Computed values

compound, space group, case, method, remark, result, measured
Ga₂Al₃P₅, C2, "(100) surface plane, slab thickness = 12.9 Å", r²SCAN, -, computed Eg^dir 1.241 eV, -
SbS₂, C2/m, -, HSE06+D3, -, computed Eg^dir 1.487 eV, -
indium oxide (In₂O₃), Pbcn, -, GGA-PBEsol, -, computed Eg^dir 0.892 eV, "In2O3 (cubic, Ia-3): band gap = 2.8 eV (direct)"
CoVO₄, C2/m, "(100) surface plane, slab thickness = 5.5 Å", HSE, -, computed Eg^dir 3.712 eV, -
KScSe2, R3m, "(11-20) surface, 17.7 Å film", HSE, -, computed Eg^dir 2.499 eV, -
SnSi₃, Pmn2₁, lattice fixed to that of GeSi₃, HSE, -, computed Eg^dir 0.450 eV, -
Nb₂Sn₃Se₁₀, C2/m, -, HSE06+D3(BJ), -, computed Eg^dir 0.457 eV, -
cadmium metastannate (CdSnO₃), R3c, -, HSE, -, computed Eg^dir 2.469 eV, CdSnO3 (Pnma): optical gap = 3.0 eV (at an unstated temperature)
FrKF₂, R-3m, -, CAM-B3LYP, -, computed Eg^dir 10.18 eV, -
ScInAl₂O₆, P-3m1, -, HISS, -, computed Eg^dir 6.092 eV; hole conductivity effective mass (directional harmonic mean) 1.530 m₀, -
Ti₂PtS₆, P-3m1, lattice fixed to that of Hf₂PtS₆, LDA (VWN), -, computed Eg^dir 0.304 eV, -
Rb₂Sn₂PBi, P3m1, -, HSE, doubtful: the gap is so narrow that the bands may be crossed or inverted, computed Eg^dir 0.052 eV, -
Ga2BAs3, P3m1, -, HSE, -, computed Eg^dir 0.845 eV, -
Cs₄Au₂SbP, Amm2, -, HSE, -, computed Eg^dir 1.682 eV; hole conductivity effective mass (directional harmonic mean) 1.012 m₀, -
Ga₄Al₃N₇, R3m, lattice fixed to that of Sc₄Al₃N₇, HISS, -, computed Eg^dir 3.308 eV, -
BaAgBiTe₃, P2₁/m, "(010) surface plane, slab thickness = 6.8 Å", HSE, -, computed Eg^dir 1.415 eV, -
wurtzite cadmium telluride, P6₃mc, -, HSE, -, computed Eg^dir 1.546 eV, "CdTe (P63mc): band gap = 1.47 eV (film, UV-Vis absorption)"
NaCa2GaO4, I-42m, -, optB88-vdW, -, computed Eg^dir 3.196 eV, -
SrGeTe₂, P4/mmm, lattice fixed to that of CaGeTe₂, HSE, -, computed Eg^dir 1.148 eV, -
PbGe₂Cl₆, C2/m, -, HSE, -, computed Eg^dir 3.812 eV, -
h-boron nitride, P6₃/mmc, -1.5% [1-100] uniaxial strain, GW (G₀W₀@r2SCAN), -, computed Eg^dir 6.604 eV, "BN (hexagonal (h-BN), P63/mmc): smallest direct gap = 6.45 eV (film, doped, 300 K, photocurrent excitation spectroscopy)"
α-cristobalite silica, P4₁2₁2, -, GW (G₀W₀@HSE06), -, computed Eg^dir 9.268 eV, "SiO2 (P42/mnm): optical gap = 8.75 eV (single crystal, 290 K, optical absorption threshold)"
Na₂Cu₂ZrS₄, C2/m, -, r²SCAN, doubtful: the gap is so narrow that the bands may be crossed or inverted, computed Eg^dir 0.110 eV, -
HfSn2GeO8, Cmm2, -, HSEsol, -, computed Eg^dir 3.569 eV, -